First-principles data

CdHg4Se2Te3 (C2/m), at a pressure of 3 GPa; PBEsol; atomic volume: 24.4 Å³ per atom
reidite (zirconium silicate) (I4_1/a), at a pressure of 10 GPa; SCAN+rVV10; atomic volume: 9.4 Å³ per atom; vs experiment: ZrSiO4 (I41/a) at ambient pressure: volume 9.81 Å³/atom (diffraction)
Ag2CdSSe3Sn (Cm); r2SCAN+rVV10; atomic volume: 26.6 Å³ per atom
Hg6S5Se (P3m1); Stillinger-Weber (force field); atomic volume: 25.6 Å³ per atom
Fe3Mn4Ni (I4/mmm); rVV10; atomic volume: 11.6 Å³ per atom
CHf3N2 (P-3m1); r2SCAN; atomic volume: 11.9 Å³ per atom
Ni2Zn2Ge (P-3m1); PBEsol; atomic volume: 13.3 Å³ per atom
C3HfTi3 (Cmcm); HSE06; atomic volume: 12.0 Å³ per atom
C14 Al2Hf; MACE-MPA-0 (a learned potential that was trained on PBE), at its own relaxed structure and not DFT's; atomic volume: 17.4 Å³ per atom
BaRh2Bi2 (Fddd); r2SCAN+rVV10; atomic volume: 26.2 Å³ per atom
Ga2Al4N5P (P3m1), +2.25% biaxial strain in the (11-20) plane; PET-OMat-S (machine-learned potential); atomic volume: 12.7 Å³ per atom
CSi7 (I-42m), at a pressure of 2.5 GPa; r2SCAN; atomic volume: 16.8 Å³ per atom
RuB (P-6m2), +3.6% biaxial strain in the (11-20) plane; optB88-vdW; atomic volume: 10.8 Å³ per atom
HfN3Zr2 (Immm); MACE-MPA-0 (machine-learned potential); atomic volume: 12.0 Å³ per atom
Ca4SnTe5 (I4/mmm); r2SCAN+rVV10; atomic volume: 32.0 Å³ per atom
Ta2Pd4Hg3 (C2/m); MS-B86bl; atomic volume: 16.9 Å³ per atom
Pt3Ni2Au (P4/mmm), at 5 GPa; r2SCAN (remark: doubtful); atomic volume: 13.9 Å³ per atom
Na2PuTe6Zr2 (C2/m); r2SCAN+rVV10; atomic volume: 31.5 Å³ per atom
CoCuPtTi (Pmmm); r2SCAN; atomic volume: 13.0 Å³ per atom
GaInSTe2 (Cc), ε_biax = -0.5% in the (001) plane; LDA; atomic volume: 29.2 Å³ per atom
N3WY (C2/c), at a pressure of 5 GPa; r2SCAN; atomic volume: 14.0 Å³ per atom
cubic Laves phase Ir2Th; r2SCAN; atomic volume: 18.8 Å³ per atom; vs experiment: volume 18.60 Å³/atom (diffraction)
B2FeRh2Ru3Ti2 (P2/m); r2SCAN; atomic volume: 12.4 Å³ per atom
BrCl4In5 (I4/m); r2SCAN+rVV10; atomic volume: 31.9 Å³ per atom
GeO4Ti (I-4); r2SCAN; atomic volume: 20.5 Å³ per atom
Al2Rh (Pmmm); BEEF-vdW; atomic volume: 14.4 Å³ per atom
C16H13Cl3N2O3S (P-1); r2SCAN+rVV10; atomic volume: 10.9 Å³ per atom
Mg2ZnO3 (P-3m1); HSE06; atomic volume: 9.4 Å³ per atom
AlAs3CdTh5 (Amm2); r2SCAN; atomic volume: 27.9 Å³ per atom
GaF3 (R-3c); rVV10; atomic volume: 11.8 Å³ per atom; vs experiment: volume 11.77 Å³/atom (293 K, diffraction)
ClFO2Sb2 (Pc); r2SCAN+rVV10; atomic volume: 19.9 Å³ per atom
AlCeNi4 (Cmmm); r2SCAN; atomic volume: 14.0 Å³ per atom